Computed values

Crystal; Space group; measured; Theory; Result
triclinic rubidium niobate; -; -; DFT (r2SCAN); "average phonon frequency of the Rb atoms 78 1/cm; average phonon frequency of the Nb atoms 253 1/cm; average phonon frequency of the O atoms 420 1/cm"
SrAgAs; P-62m; SrAgAs (P63/mmc): Debye temperature 220 K (single crystal, calorimetric, low-temperature Cp/T fit with T^3 and T^5 terms); DFT (r2SCAN); "DOS-weighted average phonon frequency ω_av 108 1/cm; first-moment Debye temperature 207 K; max. phononic bandgap width 0 1/cm; E_ZPE 20.1 meV/atom; specific heat at constant volume at 298 K 0.270 J g⁻¹ K⁻¹"
MnZnBi2O6; R3, rhombohedral; -; r²SCAN+U; "average phonon frequency of the Bi atoms 98 1/cm; average phonon frequency of the Zn atoms 179 1/cm; average phonon frequency of the Mn atoms 333 1/cm; average phonon frequency of the O atoms 390 1/cm"
CsTe2O6; R-3m, rhombohedral; -; DFT (r2SCAN); "average phonon frequency of the Cs atoms 54 1/cm; average phonon frequency of the Te atoms 230 1/cm; average phonon frequency of the O atoms 401 1/cm"
Sn2ZnCdCu4S8; P-42m, tetragonal; -; DFT (r2SCAN); "average phonon frequency of the Cu atoms 111 1/cm; average phonon frequency of the Cd atoms 101 1/cm; average phonon frequency of the Zn atoms 137 1/cm; average phonon frequency of the Sn atoms 140 1/cm; average phonon frequency of the S atoms 262 1/cm"
InGeIrO6; P-31c; -; DFT (r2SCAN); "average phonon frequency of the In atoms 155 1/cm; average phonon frequency of the Ge atoms 255 1/cm; average phonon frequency of the Ir atoms 205 1/cm; average phonon frequency of the O atoms 477 1/cm"
Al2Ga2La; I4/mmm, tetragonal; -; DFT (r2SCAN); "average phonon frequency of the La atoms 97 1/cm; average phonon frequency of the Ga atoms 148 1/cm; average phonon frequency of the Al atoms 226 1/cm"
AsPO4; Pnma, orthorhombic; -; r²SCAN+rVV10; "average phonon frequency of the As atoms 223 1/cm; average phonon frequency of the P atoms 630 1/cm; average phonon frequency of the O atoms 516 1/cm"
titanium phosphate dihydrogen phosphate; P21/c, monoclinic; -; r²SCAN+rVV10; "average phonon frequency of the Ti atoms 333 1/cm; average phonon frequency of the H atoms 1628 1/cm; average phonon frequency of the P atoms 640 1/cm; average phonon frequency of the O atoms 509 1/cm"
Zn2MgF6; P-31m, trigonal; -; DFT (r2SCAN); "average phonon frequency of the Mg atoms 322 1/cm; average phonon frequency of the Zn atoms 191 1/cm; average phonon frequency of the F atoms 300 1/cm"
K3VO(CO3)(O2)2; Cm; -; DFT (r2SCAN); "average phonon frequency of the K atoms 126 1/cm; average phonon frequency of the V atoms 398 1/cm; average phonon frequency of the C atoms 1000 1/cm; average phonon frequency of the O atoms 449 1/cm"
CrPdF6; P-1, triclinic; -; r²SCAN+U; "average phonon frequency of the Pd atoms 220 1/cm; average phonon frequency of the Cr atoms 329 1/cm; average phonon frequency of the F atoms 316 1/cm"
CrK2OF5; Cmcm, orthorhombic; -; r²SCAN+U; "average phonon frequency of the K atoms 116 1/cm; average phonon frequency of the Cr atoms 377 1/cm; average phonon frequency of the O atoms 410 1/cm; average phonon frequency of the F atoms 289 1/cm"
AlLaCaO4; I4mm, tetragonal; -; DFT (r2SCAN); "average phonon frequency of the Ca atoms 206 1/cm; average phonon frequency of the La atoms 148 1/cm; average phonon frequency of the Al atoms 434 1/cm; average phonon frequency of the O atoms 405 1/cm"
CoZnLa2O6; R-3, rhombohedral; -; r²SCAN+U; "average phonon frequency of the La atoms 126 1/cm; average phonon frequency of the Zn atoms 202 1/cm; average phonon frequency of the Co atoms 347 1/cm; average phonon frequency of the O atoms 383 1/cm"
GaCuI4; I-4, tetragonal; -; r²SCAN+rVV10; "average phonon frequency of the Cu atoms 106 1/cm; average phonon frequency of the Ga atoms 170 1/cm; average phonon frequency of the I atoms 85 1/cm"
LaPaN2Te; I4mm; -; DFT (r2SCAN); "average phonon frequency of the La atoms 141 1/cm; average phonon frequency of the Pa atoms 128 1/cm; average phonon frequency of the N atoms 450 1/cm; average phonon frequency of the Te atoms 84 1/cm"
GaGeTe; R-3m; -; r²SCAN+rVV10; "average phonon frequency of the Ga atoms 166 1/cm; average phonon frequency of the Ge atoms 187 1/cm; average phonon frequency of the Te atoms 108 1/cm"
brizziite (sodium metaantimonate); -; -; DFT (r2SCAN); "average phonon frequency of the Na atoms 196 1/cm; average phonon frequency of the Sb atoms 238 1/cm; average phonon frequency of the O atoms 465 1/cm"
RuCa6O8; Fm-3m, cubic; -; DFT (r2SCAN); "average phonon frequency of the Ca atoms 238 1/cm; average phonon frequency of the Ru atoms 233 1/cm; average phonon frequency of the O atoms 385 1/cm"
CaGaB3O7; Cmme; -; DFT (r2SCAN); "average phonon frequency of the Ca atoms 172 1/cm; average phonon frequency of the Ga atoms 245 1/cm; average phonon frequency of the B atoms 841 1/cm; average phonon frequency of the O atoms 572 1/cm"
TaNiBiO6; P42nm, tetragonal; -; r²SCAN+U; "average phonon frequency of the Bi atoms 157 1/cm; average phonon frequency of the Ni atoms 212 1/cm; average phonon frequency of the Ta atoms 161 1/cm; average phonon frequency of the O atoms 432 1/cm"
Sr3BiRhO6; R-3c; -; DFT (r2SCAN); "average phonon frequency of the Sr atoms 139 1/cm; average phonon frequency of the Bi atoms 108 1/cm; average phonon frequency of the Rh atoms 249 1/cm; average phonon frequency of the O atoms 355 1/cm"
Ba3OSe2; C2/c, monoclinic; -; r²SCAN+rVV10; "average phonon frequency of the Ba atoms 85 1/cm; average phonon frequency of the O atoms 312 1/cm; average phonon frequency of the Se atoms 100 1/cm"